DFT results

[GAM] O7Sb2Sr2 (Imma, #74): theoretical maximum bandgap in the neighbourhood of the Fermi energy = 1.732 eV, theoretical electronic gap between occupied and empty levels = 1.732 eV [experiment: band gap 3.86 eV (powder, UV-vis diffuse reflectance)]
[r2SCAN+D3(BJ)-ATM] ordered Hg0.875Zn0.125Te (Amm2, #38), neutral point defect V_Te (site 4 of 5), 32-atom supercell: theoretical maximum bandgap in the neighbourhood of the Fermi energy = 0.464 eV, theoretical electronic gap between occupied and empty levels = 0.464 eV
[r2SCAN+rVV10] ordered Mg0.2Cd0.8Se0.4Te0.6 (Cm, #8), neutral point defect V_Cd (next to 4 Te), 30-atom supercell (remark: doubtful: the moment doesn't fit the electron count, so bands are partly filled on this k-mesh): theoretical maximum bandgap in the neighbourhood of the Fermi energy = 0.608 eV, theoretical electronic gap between occupied and empty levels = 0.000 eV
[DD-PBE0] Al2AsGaP2 (I-4m2, #119): theoretical maximum bandgap in the neighbourhood of the Fermi energy = 2.166 eV, theoretical electronic gap between occupied and empty levels = 2.166 eV
[DFT-r2SCAN] Ag2AlBO4 (I-4), Pb substituting for Al, 1 in 4: theoretical maximum bandgap in the neighbourhood of the Fermi energy = 1.145 eV, theoretical electronic gap between occupied and empty levels = 0.000 eV
[DFT-HSE06] C5GeSi6 (C222, #21), neutral point defect Si_Ge, 48-atom supercell (remark: doubtful: the cell isn't fully relaxed): theoretical maximum bandgap in the neighbourhood of the Fermi energy = 0.906 eV, theoretical electronic gap between occupied and empty levels = 0.906 eV
[AK13] Sr4Sn4O11 (Pm), As substituting for Sn (5-fold site), 1 in 8: theoretical maximum bandgap in the neighbourhood of the Fermi energy = 1.110 eV, theoretical electronic gap between occupied and empty levels = 0.000 eV
[DFT-HSE06] ordered Ga0.25Al0.75P0.25As0.75 (Pmm2, #25), neutral point defect P_Ga, 32-atom supercell: theoretical maximum bandgap in the neighbourhood of the Fermi energy = 0.682 eV, theoretical electronic gap between occupied and empty levels = 0.587 eV
[DFT-HSE06] Al5As3GaP3 (Pm, #6), neutral point defect Ga_Al (site 2 of 5), 24-atom supercell: theoretical maximum bandgap in the neighbourhood of the Fermi energy = 2.028 eV, theoretical electronic gap between occupied and empty levels = 2.028 eV
[vdW-DF3-opt1] O7Sr2V2 (C2/m, #12), point defect Ta_V, site fraction 1/6: theoretical maximum bandgap in the neighbourhood of the Fermi energy = 3.525 eV, theoretical electronic gap between occupied and empty levels = 3.525 eV [experiment: undoped O7Sr2V2 (P-1): band gap 2.97 eV (powder, UV-visible absorption edge)]
[HSE06+D3(BJ)] orthorhombic CuGeO3 (Pmma), Sb substituting for Cu, 1 in 8 (remark: not the ground state): theoretical maximum bandgap in the neighbourhood of the Fermi energy = 2.310 eV, theoretical electronic gap between occupied and empty levels = 0.195 eV, net μ_spin per cell = 6 μB, largest on-site spin moment = 0.789 μB [experiment: undoped CuGeO3 (Pmma): optical gap 3.5 eV (roughly, at an unstated temperature, from the absorption edge)]
[DFT-HSE06] RaCd2P2 (P-3m1), Te substituting for P, 1 in 12: theoretical maximum bandgap in the neighbourhood of the Fermi energy = 1.089 eV, theoretical electronic gap between occupied and empty levels = 0.000 eV
[DFT-HSE06] ordered In0.25Ga0.375Al0.375N (R3m, #160), point defect C_N (site 1 of 8), doped with 3.12% carbon: theoretical maximum bandgap in the neighbourhood of the Fermi energy = 1.116 eV, theoretical electronic gap between occupied and empty levels = 0.000 eV, largest on-site spin moment = 0.300 μB
[DD-r2SCANH] F2Mg (Pbcn, #60): theoretical maximum bandgap in the neighbourhood of the Fermi energy = 13.62 eV, theoretical electronic gap between occupied and empty levels = 13.62 eV [experiment: F2Mg (P42/mnm): optical gap 11.8 eV (single crystal)]
[DFT-HSE06] In7AlN8 (P3m1), neutral O interstitial, 48-atom cell: theoretical maximum bandgap in the neighbourhood of the Fermi energy = 1.014 eV, theoretical electronic gap between occupied and empty levels = 1.014 eV
[r2SCAN0] Ca4IrO6 (R-3c, #167), point defect C_O, site fraction 1/24: theoretical maximum bandgap in the neighbourhood of the Fermi energy = 1.938 eV, theoretical electronic gap between occupied and empty levels = 1.462 eV, net μ_spin per cell = 2 μB, largest on-site spin moment = 0.597 μB
[DFT-PBEsol] Ba4Sn3O10 (I4/mmm), In substituting for Sn (site 1 of 2), 1 in 6: theoretical maximum bandgap in the neighbourhood of the Fermi energy = 1.870 eV, theoretical electronic gap between occupied and empty levels = 0.000 eV
[LC-ωPBE] AsCuGa2Se2 (I-4m2, #119): theoretical maximum bandgap in the neighbourhood of the Fermi energy = 5.593 eV, theoretical electronic gap between occupied and empty levels = 5.593 eV
[DFT-r2SCAN] As2Cu3Fr3 (R-3m, #166), point defect Ge_As, site fraction 1/8: theoretical maximum bandgap in the neighbourhood of the Fermi energy = 0.558 eV, theoretical electronic gap between occupied and empty levels = 0.323 eV
[DFT-HSE06] NaAuPbSe2 (P-1), Tl substituting for Pb, 1 in 6: theoretical maximum bandgap in the neighbourhood of the Fermi energy = 1.119 eV, theoretical electronic gap between occupied and empty levels = 0.000 eV
[DFT-PBEsol] ordered In0.375Ga0.625N (Pm, #6): theoretical maximum bandgap in the neighbourhood of the Fermi energy = 0.671 eV, theoretical electronic gap between occupied and empty levels = 0.671 eV
[PBE0] O3SnSr (Imma, #74), point defect Ir_Sn, site fraction 1/6 (remark: doubtful): theoretical maximum bandgap in the neighbourhood of the Fermi energy = 2.387 eV, theoretical electronic gap between occupied and empty levels = 2.387 eV [experiment: undoped O3SnSr (Pnma): band gap 3.93 eV]
[DFT-HSE06] Pd2TlSe3 (P-3m1), Ge substituting for Tl, 1 in 6 (remark: doubtful): theoretical maximum bandgap in the neighbourhood of the Fermi energy = 0.591 eV
[mBEEF] Cd2HgAsI3 (Pm), Au substituting for Cd (site 2 of 2), 1 in 8: theoretical maximum bandgap in the neighbourhood of the Fermi energy = 0.862 eV, theoretical electronic gap between occupied and empty levels = 0.000 eV